Computed values

## intermetallic TaVMoRu in P4mm
PBEsol+DMFT results
Sommerfeld coefficient γ: 4.512 mJ/(mol K²)

## intermetallic Ni<sub>3</sub>Ga in Pm-3m
r²SCAN results
energy above hull (E<sub>hull</sub>): 0.0 meV per atom
cohesion energy: 4.48 eV atom⁻¹
electronic DOS g(E<sub>F</sub>): 0.52 per eV per atom
bare Sommerfeld coefficient: 4.92 mJ/(mol K²)
mass per unit volume: 9.21 g/cc
measured: Sommerfeld coefficient = 24 mJ/(mol K²) (Cu3Au type)

## NiZrGeAs in P4/nmm, +1.5% shear strain between [110] and [001]
PBEsol+DMFT results
Sommerfeld coefficient γ: 7.656 mJ/(mol K²)

## intermetallic ZrNi<sub>4</sub>Ag in F-43m, -1.2% isotropic strain within the (001) plane
PBEsol+DMFT results
Sommerfeld coefficient γ: 13.572 mJ/(mol K²)

## Co5Al4Si in P4/mmm
PBEsol+DMFT results
Sommerfeld coefficient γ: 23.87 mJ/(mol K²)

## tungsten monoboride (WB) in Cmcm
r²SCAN, harmonic, at constant volume results
harmonic vibrational heat capacity at 298 K calculated with r2SCAN: 37.6 J/(mol K)
measured: WB (I41/amd): heat capacity = 33.52 J/(mol K) (298.16 K)

## La6PSe2S3 in C2/m
r²SCAN+rVV10 results
energy above hull (E<sub>hull</sub>): 10 meV per atom
cohesion energy: 5.95 eV atom⁻¹
electronic DOS g(E<sub>F</sub>): 0.50 per eV per atom
bare Sommerfeld coefficient: 14.0 mJ/(mol K²)
mass per unit volume: 5.83 g/cc

## Zr<sub>2</sub>Ru<sub>5</sub>SiB<sub>2</sub> in P4/mbm
r²SCAN, harmonic, at constant volume results
harmonic vibrational heat capacity at 298 K calculated with r2SCAN: 214 J/(mol K)

## Hf4GeP7 in Pm
r²SCAN results
energy above hull (E<sub>hull</sub>): 46 meV per atom
cohesion energy: 5.38 eV atom⁻¹
electronic DOS g(E<sub>F</sub>): 0.15 per eV per atom
bare Sommerfeld coefficient: 4.2 mJ/(mol K²)
mass per unit volume: 8.36 g/cc
formation energy per atom including spin-orbit coupling: -0.955 eV atom⁻¹

## lead indium neptunium oxide (Pb<sub>2</sub>InNpO<sub>8</sub>) in Cmmm
r²SCAN results
energy above hull (E<sub>hull</sub>): 83 meV per atom
cohesion energy: 4.73 eV atom⁻¹
electronic DOS g(E<sub>F</sub>): 0.13 per eV per atom
bare Sommerfeld coefficient: 3.7 mJ/(mol K²)
mass per unit volume: 8.63 g/cc
formation energy per atom including spin-orbit coupling: -1.776 eV atom⁻¹

## copper gold gallium selenide (Cu<sub>2</sub>AuGaSe<sub>4</sub>) in I-42m, -2% isotropic strain within the (100) plane
PBEsol+DMFT results
Sommerfeld coefficient γ: 12.184 mJ/(mol K²)

## calcium magnesium palladium phosphide (Ca<sub>2</sub>MgPd<sub>4</sub>P<sub>3</sub>) in P-4m2
r²SCAN results
energy above hull (E<sub>hull</sub>): 113 meV per atom
cohesion energy: 4.12 eV atom⁻¹
electronic DOS g(E<sub>F</sub>): 0.48 per eV per atom
bare Sommerfeld coefficient: 11.3 mJ/(mol K²)
mass per unit volume: 5.90 g/cc

## manganese palladium germanide (MnPd<sub>5</sub>Ge) in P4/mmm
r²SCAN results
energy above hull (E<sub>hull</sub>): 3 meV per atom
cohesion energy: 4.39 eV atom⁻¹
electronic DOS g(E<sub>F</sub>): 0.28 per eV per atom
bare Sommerfeld coefficient: 4.69 mJ/(mol K²)
mass per unit volume: 10.1 g/cc

## intermetallic Ba<sub>5</sub>SrAg<sub>2</sub> in Immm
r²SCAN results
energy above hull (E<sub>hull</sub>): 52 meV per atom
cohesion energy: 2.31 eV atom⁻¹
electronic DOS g(E<sub>F</sub>): 0.88 per eV per atom
bare Sommerfeld coefficient: 16.64 mJ/(mol K²)
mass per unit volume: 3.99 g/cc

## intermetallic HfTi<sub>5</sub>In<sub>7</sub> in Imm2
r²SCAN results
energy above hull (E<sub>hull</sub>): 106 meV per atom
cohesion energy: 3.74 eV atom⁻¹
electronic DOS g(E<sub>F</sub>): 0.59 per eV per atom
bare Sommerfeld coefficient: 18.1 mJ/(mol K²)
mass per unit volume: 7.32 g/cc
formation energy per atom including spin-orbit coupling: -0.158 eV atom⁻¹

## Y2RuNi in P4/mmm
PBEsol+DMFT results
Sommerfeld coefficient γ: 5.236 mJ/(mol K²)

## intermetallic Ta<sub>4</sub>Ru<sub>5</sub>In in P4/mmm
r²SCAN results
energy above hull (E<sub>hull</sub>): 60 meV per atom
cohesion energy: 6.94 eV atom⁻¹
electronic DOS g(E<sub>F</sub>): 0.75 per eV per atom
bare Sommerfeld coefficient: 17.7 mJ/(mol K²)
mass per unit volume: 14.03 g/cc
formation energy per atom including spin-orbit coupling: -0.379 eV atom⁻¹

## barium cobalt arsenide (BaCo<sub>2</sub>As<sub>2</sub>) in Fmmm
PBEsol+DMFT results
Sommerfeld coefficient γ: 21.325 mJ/(mol K²)
measured: BaCo2As2 (I4/mmm): Sommerfeld coefficient = 44.4 mJ/(mol K²) (below 10 K, by relaxation calorimetry, on a single crystal)

## Hf<sub>3</sub>TiC<sub>2</sub>Si<sub>2</sub> in P3m1
PBEsol+DMFT results
Sommerfeld coefficient γ: 7.368 mJ/(mol K²)

## aluminum chromium selenide (AlCr<sub>5</sub>Se<sub>8</sub>) in F-43m
r²SCAN results
isochoric molar heat capacity at 50 K: 84 J/(mol K)
isochoric molar heat capacity at 100 K: 204 J/(mol K)
isochoric molar heat capacity at 200 K: 298 J/(mol K)
isochoric molar heat capacity at 298 K: 325 J/(mol K)
isochoric molar heat capacity at 600 K: 343 J/(mol K)
isochoric molar heat capacity at 1000 K: 347 J/(mol K)

## Ag6Au3In2 in C2/m
r²SCAN results
energy above hull (E<sub>hull</sub>): 21 meV per atom
cohesion energy: 3.04 eV atom⁻¹
electronic DOS g(E<sub>F</sub>): 0.27 per eV per atom
bare Sommerfeld coefficient: 7.0 mJ/(mol K²)
mass per unit volume: 12.27 g/cc
formation energy per atom including spin-orbit coupling: -0.107 eV atom⁻¹

## non-crystalline Zr<sub>14.8</sub>Ti<sub>9</sub>La<sub>8.3</sub>Sr<sub>4</sub>O<sub>64</sub>
r²SCAN+rVV10 results
remark: a learned potential made the glass
vibrational entropy at 300 K: 2.50 k_B per atom
zero-point vibrational energy (ZPVE): 64.4 meV per atom

## Mg2ZrRh4Ge in P4/mmm
r²SCAN results
energy above hull (E<sub>hull</sub>): 12 meV per atom
cohesion energy: 5.10 eV atom⁻¹
electronic DOS g(E<sub>F</sub>): 0.24 per eV per atom
bare Sommerfeld coefficient: 4.56 mJ/(mol K²)
mass per unit volume: 8.65 g/cc

## wurtzite aluminium nitride (AlN) in P6<sub>3</sub>mc
PBEsol results
isotropically averaged linear thermal expansion coefficient (TEC) at 300 K: 2.929 ppm/°C
Grüneisen parameter at 300 K: 0.732
constant-pressure heat capacity (Cp) at 300 K: 30.60 J/(mol K)
third-law entropy at 298.15 K: 20.82 J/(mol K)
measured: linear thermal expansion coefficient = 4.2 10⁻⁶/K (293 to 473 K), heat capacity = 30.4 J/(mol K), standard entropy = 20.2 J/(mol K) (298.15 K, evaluated compilation)

## potassium chromium titanium telluride (K<sub>2</sub>Cr<sub>2</sub>TiTe<sub>6</sub>) in C2/m
r²SCAN+rVV10 results
energy above hull (E<sub>hull</sub>): 17 meV per atom
cohesion energy: 3.46 eV atom⁻¹
electronic DOS g(E<sub>F</sub>): 0.08 per eV per atom
bare Sommerfeld coefficient: 2.1 mJ/(mol K²)
mass per unit volume: 4.85 g/cc
formation energy per atom including spin-orbit coupling: -0.795 eV atom⁻¹

## hexagonal UFe3B2 in P6/mmm
r²SCAN results
vib. entropy (50 K): 12.0 J/(mol K)
vib. entropy (100 K): 40.8 J/(mol K)
vib. entropy (200 K): 96.6 J/(mol K)
vib. entropy (298 K): 141.0 J/(mol K)
vib. entropy (600 K): 234.6 J/(mol K)
vib. entropy (1000 K): 307.8 J/(mol K)

## Nd2Rh2In in P4/mbm
r²SCAN results
energy above hull (E<sub>hull</sub>): 25 meV per atom
electronic DOS g(E<sub>F</sub>): 0.61 per eV per atom
bare Sommerfeld coefficient: 7.15 mJ/(mol K²)
mass per unit volume: 8.96 g/cc

## iron cobalt germanide (Fe<sub>2</sub>CoGe) in F-43m
r²SCAN results
energy above hull (E<sub>hull</sub>): 47 meV per atom
cohesion energy: 4.58 eV atom⁻¹
electronic DOS g(E<sub>F</sub>): 0.67 per eV per atom
bare Sommerfeld coefficient: 6.36 mJ/(mol K²)
mass per unit volume: 8.76 g/cc

## hafnium manganese boride (HfMn<sub>2</sub>B<sub>2</sub>) in I4/mmm
r²SCAN results
energy above hull (E<sub>hull</sub>): 103 meV per atom
cohesion energy: 5.58 eV atom⁻¹
electronic DOS g(E<sub>F</sub>): 0.50 per eV per atom
bare Sommerfeld coefficient: 5.90 mJ/(mol K²)
mass per unit volume: 9.44 g/cc
formation energy per atom including spin-orbit coupling: -0.540 eV atom⁻¹

## KAs<sub>4</sub>O<sub>6</sub>Br in P6/mmm
r²SCAN+rVV10 results
vib. entropy (50 K): 46 J/(mol K)
vib. entropy (100 K): 119 J/(mol K)
vib. entropy (200 K): 235 J/(mol K)
vib. entropy (298 K): 323 J/(mol K)
vib. entropy (600 K): 505 J/(mol K)
vib. entropy (1000 K): 652 J/(mol K)

## manganese tungsten iron boride (MnWFeB<sub>2</sub>) in Cmmm
PBEsol+DMFT results
Sommerfeld coefficient γ: 28.535 mJ/(mol K²)

## potassium manganese molybdenum oxide (K<sub>4</sub>MnMo<sub>4</sub>O<sub>15</sub>) in P-3
r²SCAN+U results
isochoric molar heat capacity at 50 K: 120 J/(mol K)
isochoric molar heat capacity at 100 K: 257 J/(mol K)
isochoric molar heat capacity at 200 K: 396 J/(mol K)
isochoric molar heat capacity at 298 K: 463 J/(mol K)
isochoric molar heat capacity at 600 K: 550 J/(mol K)
isochoric molar heat capacity at 1000 K: 578 J/(mol K)